Q: What does r2SCAN+rVV10 give for monoclinic strontium sulphate (SrSO$_{4}$) in P2$_{1}$/c, monoclinic (remark: without LO-TO splitting)?
A: The highest optical phonon frequency at Γ is 1174 cm^-1.
As measured, SrSO4 (Pnma) has a highest zone-centre phonon of 1190 cm⁻¹ (295 K, Raman spectroscopy).

Q: What does PET-OMAD-S (machine-learned potential) give for anatase titanium(IV) oxide in I4$_{1}$/amd, tetragonal (at 7.5 GPa) (remark: without LO-TO splitting)?
A: The highest optical phonon frequency at Γ is 640 cm^-1.
As measured, TiO2 (anatase, I41/amd) at ambient pressure has a highest zone-centre phonon of 639 cm⁻¹ (powder, Raman).

Q: What does r2SCAN+rVV10 give for orthorhombic Zr$_{2}$MoO$_{6}$F$_{2}$ in Cmm2, orthorhombic (remark: without LO-TO splitting)?
A: The highest optical phonon frequency at Γ is 910 cm^-1.

Q: What does r2SCAN+rVV10 give for orthorhombic Cs$_{2}$Te$_{3}$ in Cmc2$_{1}$, orthorhombic (remark: without LO-TO splitting)?
A: The highest optical phonon frequency at Γ is 165 cm^-1.

Q: What does r2SCAN+D4 give for monoclinic CuHS in P2/c, monoclinic (remark: without LO-TO splitting)?
A: The highest optical phonon frequency at Γ is 2544 cm^-1.

Task: estimate the PET-OMAD-S (machine-learned potential) result for TaN in I41md (remark: without LO-TO splitting).
Answer: highest optical phonon frequency at Γ 545 cm^-1

Q: What does DFT-PBE give for tetragonal TaAgCo$_{2}$ in P4/mmm, tetragonal (remark: without LO-TO splitting)?
A: The highest optical phonon frequency at Γ is 253 cm^-1.

Q: What does DFT-HSE06 give for monoclinic yttrium orthoniobate (YNbO$_{4}$) in P2/c, monoclinic (remark: without LO-TO splitting)?
A: The highest optical phonon frequency at Γ is 825 cm^-1.
Experiment gives YNbO4 (M fergusonite (monoclinic), C2/c) a highest zone-centre phonon of 815 cm⁻¹ (powder, Raman-active modes only, Raman spectroscopy).

Task: estimate the DFT-PBEsol result for cubic LiAg$_{7}$ in Fm$\bar{3}$m, cubic (remark: without LO-TO splitting).
Answer: highest optical phonon frequency at Γ 291 cm^-1

Task: estimate the DFT-PBEsol result for cubic perovskite caesium cadmium fluoride in Pm$\bar{3}$m, cubic ((001) in-plane biaxial strain of -1%) (remark: without LO-TO splitting).
Answer: highest optical phonon frequency at Γ 402 cm^-1

Q: What does DFT-r2SCAN give for rock-salt tantalum(IV) carbide (remark: without LO-TO splitting)?
A: The highest optical phonon frequency at Γ is 539 cm^-1.

Task: estimate the DFT-PBEsol result for rock-salt SrSe in Fm-3m (-1.2% biaxial strain in the (001) plane) (remark: without LO-TO splitting).
Answer: highest optical phonon frequency at Γ 150 cm^-1
Experimentally, unstrained SrSe (Fm-3m) has a zone-centre TO phonon of 141 cm⁻¹.